DFT results

DFT-HSE06 run on ZrO2, Al_{i} diffusion, monoclinic, q=+3 (remark: this method missed its lab check) finished: E_mig (within the (1 0 0) plane) = 2.31 eV
DFT-r2SCAN run on Mn5GaS8 in F-43m finished: partial DOS of Mn 3d states at EF per eV and Mn atom = 0.43, partial DOS of Ga 4s states at EF per eV and Ga atom = 0.008, partial DOS of Ga 4p states at EF per eV and Ga atom = 0.021, partial DOS of S 3p states at EF per eV and S atom = 0.42
r2SCAN+rVV10 run on AuSnBi2 in P4/nmm finished: shortest Au–Sn bond length = 2.78 Å, shortest Au–Bi bond length = 2.83 Å, shortest Bi–Bi bond length = 3.16 Å
DFT-r2SCAN run on AgAu2Zn in Imm2 finished: partial DOS of Ag 4d states at EF per eV and Ag atom = 0.053, partial DOS of Au 5d states at EF per eV and Au atom = 0.066, partial DOS of Zn 3d states at EF per eV and Zn atom = 0.005
DFT-r2SCAN run on hexagonal Ta3AsS3 in #176 finished: Vzz at the Ta nucleus = 3.68 ×10²¹ V/m², asymmetry parameter η of the Ta EFG tensor = 0.44, magnitude of CQ(Ta) = 282 MHz, max. NQR freq. (Ta) = 59.2 MHz, Vzz at the As nucleus = -0.12 ×10²¹ V/m², asymmetry parameter η of the As EFG tensor = 0.00
r2SCAN+rVV10 run on Sr2YN2 in R-3m finished: formation energy per atom = -1.2 eV atom⁻¹
r2SCAN+rVV10 run on orthorhombic AgLaSrTeSe2 in #63 finished: formation energy per atom = -1.7 eV atom⁻¹
DFT-r2SCAN run on orthorhombic Mg2GeO4 in #74, +1% uniaxial deformation along [001] (remark: without LO-TO splitting) finished: top zone-centre optical mode = 798 cm^-1; vs experimental value: unstrained Mg2GeO4 (Fd-3m): highest zone-centre phonon = 777 cm⁻¹ (powder, Raman)
DFT-r2SCAN run on tetragonal IrRh3 in #123 finished: average volume per atom = 14 Å3/atom
r2SCAN+U run on triclinic Mn2CaO4 in #2 finished: Bader volume averaged over Ca sites = 12.2 Å³, Bader volume averaged over Mn sites = 8.6 Å³, Bader volume averaged over O sites = 14.5 Å³
DFT-r2SCAN run on monoclinic NbO2F in #9 finished: average vibrational frequency of the niobium atoms = 263 cm^-1, average vibrational frequency of the oxygen atoms = 419 cm^-1, average vibrational frequency of the fluorine atoms = 265 cm^-1
r2SCAN + spin-orbit coupling run on trigonal CsInS2O8 in #147 finished: valence-band spin splitting = 0.00 meV, linear-in-k valence-band spin-splitting parameter = 0.00 eV Å, spin splitting ΔCB = 0.00 meV, spin-splitting parameter α of the conduction band = 0.00 eV Å